Values from experiment

Task: give the experimental result for GdAg2Si2 (I4/mmm, 10 atoms per cell, diffraction).
Answer: unit cell volume 184.5 Å³

Task: give the experimental result for TiPt (B2, Pm-3m, 2 atoms per cell).
Answer: unit cell volume 32.52 Å³

Q: What unit cell volume has been measured for NbN (fcc, Fm-3m, 8 atoms per cell)?
A: 84.49 Å³.

Task: give the experimental result for Cr4Al13Si4 (α, F-43m, 84 atoms per cell).
Answer: unit cell volume 1301 Å³

Task: give the experimental result for HfH14C6N2O2F4 (C2/c, 116 atoms per cell, 100 K, diffraction).
Answer: unit cell volume 1128 Å³

Q: What unit cell volume has been measured for Na2Ga2GeS6 (Fdd2, 88 atoms per cell, 293 K, diffraction)?
A: 2051 Å³.

Task: give the experimental result for YSF (α (PbFCl type), P4/nmm, Z = 2, X-ray powder diffraction).
Answer: unit cell volume 96.65 Å³

Q: What unit cell volume has been measured for FeSb (NiAs type, P63/mmc, 4 atoms per cell)?
A: 73.66 Å³.

Task: give the experimental result for Pb5(VO4)3Cl (apatite, P63/m, 42 atoms per cell).
Answer: unit cell volume 678.3 Å³

Task: give the experimental result for Mg2Ge (anti-fluorite, Fm-3m, Z = 4, 298 K).
Answer: unit cell volume 260.8 Å³

Q: What unit cell volume has been measured for FeCuO2 (R-3m, hexagonal axes, Z = 3, powder, XRD)?
A: 137 Å³.

Q: What unit cell volume has been measured for HgBa2Ca3Cu4O10 (P4/mmm, 20 atoms per cell)?
A: 280.6 Å³.

Q: What unit cell volume has been measured for RbPH2O3 (P21/c, 56 atoms per cell, 150 K, diffraction)?
A: 788.8 Å³.

Task: give the experimental result for ScAl2 (MgCu2 type, Fd-3m, 24 atoms per cell).
Answer: unit cell volume 435.3 Å³

Q: What unit cell volume has been measured for Nb2AlC (MAX phase, P63/mmc, 8 atoms per cell)?
A: 114.9 Å³.

Q: What unit cell volume has been measured for La2Te3MoO12 (Pnma, 72 atoms per cell, 293 K, diffraction)?
A: 1165 Å³.